DFT results

formula; symmetry; case; experiment; method; remark; result
monoclinic Ca₂Hf₃O₈; No. 12; -; -; DFT-r2SCAN; -; gravimetric heat capacity at constant volume (298 K) 0.340 J/(g K)
pyrite-type PtSb₂; No. 205; -; formation enthalpy = -161 kJ/mol, or -0.556 eV per atom (at 298 K, by direct synthesis calorimetry); r2SCAN, corrected for spin-orbit coupling; -; formation energy -0.52 eV/atom
tetragonal Ge₂Ni₂Th; No. 139; -; -; DFT-r2SCAN; -; "interband ε2 at 0.5 eV 32; interband ε2 at 0.75 eV 21; interband ε2 at 1 eV 14; interband ε2 at 1.25 eV 11; interband ε2 at 1.5 eV 15; interband ε2 at 2 eV 15"
rhombohedral Bi₂Cs₂HgK₂; No. 166; -; -; r2SCAN+rVV10; -; volume per atom 51.0 Å³/atom
WB2; R-3m; (11-20) surface, 9.0 Å film; -; DFT-PBEsol; -; surface energy per unit area 3.30 J/m2
tetragonal OTi₂Zr₂; No. 123; -; -; PBEsol+DMFT; -; "largest local d moment surviving at long times in the paramagnet 0.305 Bohr magnetons; highest instantaneous on-site magnetic moment of the d electrons 1.674 Bohr magnetons; quasiparticle mass enhancement 1.210"
orthorhombic MoW₂; No. 63; -; -; DFT-r2SCAN; -; wavenumber of the lowest-lying optical phonon at the Brillouin zone centre (negative if imaginary) 120.8 cm-1
AgTiVO5; C2/c; -; -; r2SCAN with spin–orbit coupling; "The undoped crystal's own electrons and holes change the coefficient by 10 μV/K or more up to 10¹⁸ per cm³ at 900 K, and the second set's often at heavier doping and lower temperature too. Those values hang on the gap, and on giving electrons and holes the same relaxation time. r2SCAN usually makes a gap too narrow. HSE06 gives these bands a gap of 2.74 eV; The holes are so heavy that they may hop rather than move in bands, which the calculation assumes"; thermopower S (undoped, T = 900 K) -720 μV/K